Q: What does r2SCAN+rVV10 give for hexagonal AuBaH in P-6m2?
A: The formation enthalpy is -0.49 eV/atom.

Q: What does DFT (r2SCAN) give for tetragonal GaNaH<sub>4</sub> in I4<sub>1</sub>/a?
A: The formation enthalpy is -0.15 eV/atom.

Q: What does r2SCAN+rVV10 give for cubic BiAgCs<sub>2</sub>Br<sub>6</sub> in Fm-3m?
A: The formation enthalpy is -1.30 eV/atom.

Q: What does r2SCAN+rVV10 give for hexagonal HfBr<sub>3</sub> in P6<sub>3</sub>/mcm?
A: The formation enthalpy is -1.48 eV/atom.

Task: estimate the DFT (r2SCAN) result for α-Eu<sub>2</sub>GeS<sub>4</sub>.
Answer: formation enthalpy -1.55 eV/atom

Q: What does DFT (r2SCAN) give for enargite Cu<sub>3</sub>AsS<sub>4</sub>?
A: The formation enthalpy is -0.28 eV/atom.
Experimentally, Cu3AsS4 (Pmn21) has a formation enthalpy of -172.2 kJ/mol (powder, 298 K, EMF).

Q: What does hybrid DFT (HSE06) give for monoclinic LaNaAs<sub>2</sub> in P2<sub>1</sub>/m?
A: The formation enthalpy is -1.00 eV/atom.

Task: estimate the r2SCAN+rVV10 result for CsMgPdF5 in Pnma.
Answer: formation enthalpy -2.80 eV/atom

Q: What does r2SCAN+rVV10 give for monoclinic GaRbSb<sub>2</sub> in Cc?
A: The formation enthalpy is -0.41 eV/atom.

Q: What does HSE06+D3 give for monoclinic Cd<sub>3</sub>PI<sub>2</sub>Br in Pm?
A: The formation enthalpy is -0.50 eV/atom.

Task: estimate the r2SCAN+rVV10 result for trigonal K<sub>4</sub>Li<sub>3</sub>Be<sub>3</sub>BF<sub>16</sub> in P3.
Answer: formation enthalpy -3.31 eV/atom

Q: What does DFT (r2SCAN) give for hexagonal CaCsCl<sub>3</sub> in P6<sub>3</sub>/mmc?
A: The formation enthalpy is -2.57 eV/atom.